Q: What does Boltzmann equation in r²SCAN give for Au<sub>2</sub>GeO<sub>3</sub> in Cmc2<sub>1</sub>?
A: The fractional contribution of intermode tunnelling to κ<sub>ph</sub> at T = 300 K from the phonon Boltzmann equation in r2SCAN is 3.28 % and the r2SCAN Boltzmann-equation mean phonon linewidth relative to frequency at 300 K is 2.68 %.

Q: What does Boltzmann equation in r²SCAN give for Al2(CN2)3 in R-3c?
A: The fractional contribution of intermode tunnelling to κ<sub>ph</sub> at T = 300 K from the phonon Boltzmann equation in r2SCAN is 4.76 %, the ratio of largest to smallest principal lattice thermal conductivity at 300 K from the phonon Boltzmann equation at the r²SCAN level is 1.50, the lowest principal lattice thermal conductivity at 300 K from the phonon Boltzmann equation with r2SCAN force constants is 12.59 W/m·K, the r2SCAN average phonon linewidth-to-frequency ratio at 300 K is 1.1 % and the κ<sub>l</sub>,avg at T = 300 K (r²SCAN) is 14.68 W/m·K.

Task: estimate the Boltzmann equation in r²SCAN result for Mg<sub>3</sub>WN<sub>4</sub> (magnesium tungsten nitride) in Pmn2<sub>1</sub>.
Answer: fractional contribution of intermode tunnelling to κ<sub>ph</sub> at T = 300 K from the phonon Boltzmann equation in r2SCAN 0.63 %, ratio of largest to smallest principal lattice thermal conductivity at 300 K from the phonon Boltzmann equation at the r²SCAN level 1.32, lowest principal lattice thermal conductivity at 300 K from the phonon Boltzmann equation with r2SCAN force constants 31.68 W/m·K, r2SCAN Boltzmann-equation mean phonon linewidth relative to frequency at 300 K 0.66 % and κ<sub>l</sub>,avg at T = 300 K (r²SCAN) 37.4 W/m·K

Task: estimate the Boltzmann equation in r²SCAN result for kappa-phase Zr<sub>9</sub>Mo<sub>4</sub>O<sub>3</sub>.
Answer: fractional contribution of intermode tunnelling to κ<sub>ph</sub> at T = 300 K from the phonon Boltzmann equation in r2SCAN 3.81 % and r2SCAN average phonon linewidth-to-frequency ratio at 300 K 0.6 %

Task: estimate the Boltzmann equation in r²SCAN+rVV10 result for CaZn<sub>2</sub>P<sub>2</sub> (calcium zinc phosphide) in P-3m1.
Answer: fractional contribution of intermode tunnelling to κ<sub>ph</sub> at T = 300 K from the phonon Boltzmann equation in r2SCAN 1.69 %, ratio of largest to smallest principal lattice thermal conductivity at 300 K from the phonon Boltzmann equation at the r²SCAN level 1.51, lowest principal lattice thermal conductivity at 300 K from the phonon Boltzmann equation with r2SCAN force constants 5.30 W/m·K, r2SCAN Boltzmann-equation mean phonon linewidth relative to frequency at 300 K 2.18 % and average lattice thermal conductivity at 300 K (r2SCAN+rVV10) 7.09 W/m·K
As measured, it has a thermal conductivity of 3.3 W/(m K) (295 K, experimental lattice thermal conductivity).

Q: What does Boltzmann equation in r²SCAN+rVV10 give for ordered ZnTe<sub>0.5</sub>S<sub>0.5</sub> in Cm?
A: The fractional contribution of intermode tunnelling to κ<sub>ph</sub> at T = 300 K from the phonon Boltzmann equation in r2SCAN is 0.84 %, the ratio of largest to smallest principal lattice thermal conductivity at 300 K from the phonon Boltzmann equation at the r²SCAN level is 1.29, the lowest principal lattice thermal conductivity at 300 K from the phonon Boltzmann equation with r2SCAN force constants is 9.69 W/m·K, the r2SCAN Boltzmann-equation mean phonon linewidth relative to frequency at 300 K is 1.50 % and the directionally averaged lattice thermal conductivity κ<sub>L</sub> at 300 K from the r2SCAN phonon BTE is 11.03 W/m·K.

Q: What does Boltzmann equation in r²SCAN+rVV10 give for RbInTe<sub>2</sub> (rubidium indium telluride) in I4/mcm?
A: The fractional contribution of intermode tunnelling to κ<sub>ph</sub> at T = 300 K from the phonon Boltzmann equation in r2SCAN is 4.62 %, the ratio of largest to smallest principal lattice thermal conductivity at 300 K from the phonon Boltzmann equation at the r²SCAN level is 2.35, the lowest principal lattice thermal conductivity at 300 K from the phonon Boltzmann equation with r2SCAN force constants is 1.01 W/m·K, the r2SCAN Boltzmann-equation mean phonon linewidth relative to frequency at 300 K is 2.07 % and the average lattice thermal conductivity at 300 K (r2SCAN+rVV10) is 1.46 W/m·K.

Task: estimate the Boltzmann equation in r²SCAN result for magnesium germanium nitride (MgGeN<sub>2</sub>) in I-42d.
Answer: fractional contribution of intermode tunnelling to κ<sub>ph</sub> at T = 300 K from the phonon Boltzmann equation in r2SCAN 1.00 %, ratio of largest to smallest principal lattice thermal conductivity at 300 K from the phonon Boltzmann equation at the r²SCAN level 1.08, lowest principal lattice thermal conductivity at 300 K from the phonon Boltzmann equation with r2SCAN force constants 65.59 W/m·K, r2SCAN Boltzmann-equation mean phonon linewidth relative to frequency at 300 K 0.40 % and κ<sub>l</sub>,avg at T = 300 K (r²SCAN) 67.4 W/m·K